Calculated properties

[SCAN] ordered In0.5Ga0.5Te in #156 (remark: doubtful: it includes the strain energy of another functional's geometry): formation energy = -0.36 eV/atom
[r²SCAN] Tl4Al3Ge3O12Br in P-43n: net magnetic moment = 0.00 μB/atom
[r2SCAN+rVV10] Y3Mn4ZnAl in C2/m: density = 5.43 g/cm³, cohesive energy = 3.81 eV/atom, states at Fermi level = 0.78 per eV per atom
[PBEsol+DMFT at 600 K, paramagnetic] Rb2NiPdF6 in #123, double counting: following, kelvin: 600: paramagnet's gap by DMFT = 3.6 eV, paramagnet's largest lasting local moment along one axis by DMFT = 1.9 μB, largest instantaneous local moment along one axis by DMFT = 1.95 μB
[PET-OMat-S+D3(BJ) (machine-learned potential)] Mo2S3Se in C2/m, sheet, 1 layer: cleavage energy = 0.50 J/m2
[HSE06] double perovskite Cs2CuSbCl6: formation energy = -1.36 eV/atom
[HSE06] ordered In0.5Ga0.5N in #160, uniaxially strained by +1% along [0001]: calculated band gap = 1.24 eV; vs measured: In0.5Ga0.5N (alloy, wurtzite, P63mc): band gap = 1.75 eV (film, 295 K, optical absorption)
[GGA-PBE] K2Sn2S5 in C2/c: density = 3.14 g/cm³, energy above competing phases = -18 meV/atom, cohesive energy = 3.37 eV/atom; vs measured: density = 3.33 g/cm³ (monoclinic, calculated from the measured cell, X-ray)
[HSE06] HfNF in #166: calculated least direct gap = 3.64 eV
[r²SCAN] Y5Cd4 in #139: density = 6.12 g/cm³, energy above competing phases = 9 meV/atom, cohesive energy = 3.11 eV/atom, states at Fermi level = 0.73 per eV per atom
[r²SCAN] KMgFeTe3 in #63: density = 4.38 g/cm³, energy above competing phases = 49 meV/atom, cohesive energy = 3.06 eV/atom
[linear response in PBEsol] SrPd2As2 in I4/mmm: electron-phonon coupling λ = 0.65; vs measured: electron–phonon coupling constant = 0.443 (by McMillan's formula, inverted McMillan formula from Tc and the Debye temperature)
[r2SCAN+rVV10] RbLiMnTe2 in #119: bulk modulus = 23 GPa
[GGA-PBEsol] B2 MgTl in Pm-3m: elastic constant C44 = 9.51 GPa, Poisson's ratio (Hill average) = 0.428, longitudinal speed of sound in a polycrystal = 2.431 km/s, transverse speed of sound in a polycrystal = 0.862 km/s, elastic Debye temperature = 101.5 K
[GGA-PBEsol] Ag3Rh in #221: volume = 15.8 Å³/atom
[GGA-PBE] CrMn2O6, atomically thin sheet: largest spin moment on one atom = 2.803 μB
[r²SCAN] LaLuOs4B4 in #22: bulk modulus = 205 GPa
[r2SCAN+D4] Sb2Te3 in #15: formation energy = 0.01 eV/atom; vs measured: Sb2Te3 (rhombohedral, R-3m): formation enthalpy = -56.5 kJ/mol (298 K)
[r2SCAN+rVV10] Cs2MgH4 in I4/mmm: volume = 18.9 Å³/atom; vs measured: Cs2MgH4 (Pnma): volume = 23.59 Å³/atom (diffraction)
[r²SCAN] Zn4GeSiO8 in #82, uniaxially strained by +2% along [110]: calculated smallest direct gap = 3.062 eV
[r²SCAN] KSnF3 in #62, spin-paired calculation: density = 3.81 g/cm³, cohesive energy = 3.90 eV/atom
[GGA-PBE] NaTl2CrF6 in #225: density = 6.25 g/cm³, energy above competing phases = -35 meV/atom, cohesive energy = 4.02 eV/atom
[GGA-PBE] ScInGaN3 in #156, Al_Ga center, 1-in-4 replacement (remark: doubtful: it includes the strain energy of another functional's geometry): substitution energy = -2.02 eV
[GGA-PBE] Rb2CO3 in #15: density = 3.36 g/cm³, energy above competing phases = -351 meV/atom, cohesive energy = 4.87 eV/atom; vs measured: Rb2CO3 (P21/c): density = 3.545 g/cm³